## ordered SrIrSn0.5Si0.5 in P4mm
PBEsol results
near-Fermi-level density of states (DOS, window half-width ≈ 0.4 eV): 0.522 states/eV per atom
highest phonon frequency at q = 0 for the cell used in the calculation: 356.6 cm-1

## MnAl in P4/mmm, biaxially strained by +2.4% in the (001) plane, cell otherwise fixed
WC results
remark: not the ground state
near-Fermi-level density of states (DOS, window half-width ≈ 0.4 eV): 1.457 states/eV per atom
maximum atom-resolved spin moment: 1.832 Bohr magnetons
lab value: unstrained MnAl (τ, P4/mmm): ordered moment = 1.94 μB (for Mn)

## titanium (Ti) in C2/m
HSE06 results
near-Fermi-level density of states (DOS, window half-width ≈ 0.4 eV): 0.754 states/eV per atom

## Au4Ti in C2/m, bismuth-on-titanium substitution (Bi_Ti), substitution level 1/6
PBEsol results
near-Fermi-level density of states (DOS, window half-width ≈ 0.4 eV): 0.558 states/eV per atom

## Au4Cr in I4/m, parallel spin alignment
HSE06 results
near-Fermi-level density of states (DOS, window half-width ≈ 0.4 eV): 0.283 states/eV per atom
DOS spin polarization near E_F: 13.07 %
maximum atom-resolved spin moment: 3.913 Bohr magnetons
lab value: Au4Cr (Au4X structure, I4/m): ordered moment = 3.2 μB (for Cr, literature magnetic measurement)

## MoNbTaZrS8 in Pm, superlattice, 2/2 stacking
r2SCAN+D3(BJ) results
near-Fermi-level density of states (DOS, window half-width ≈ 0.4 eV): 0.504 states/eV per atom
maximum atom-resolved spin moment: 0.000 Bohr magnetons

## TiTa2Si3C6 in P3m1, boron-on-carbon substitution (B_C) (site 5 of 6), substitution level 1/18
r2SCAN+D3(BJ)-ATM results
near-Fermi-level density of states (DOS, window half-width ≈ 0.4 eV): 0.288 states/eV per atom

## Ni6Fe5Mn in Cmmm
r2SCAN results
near-Fermi-level density of states (DOS, window half-width ≈ 0.4 eV): 0.661 states/eV per atom
DOS spin polarization near E_F: -55.35 %
maximum atom-resolved spin moment: 3.581 Bohr magnetons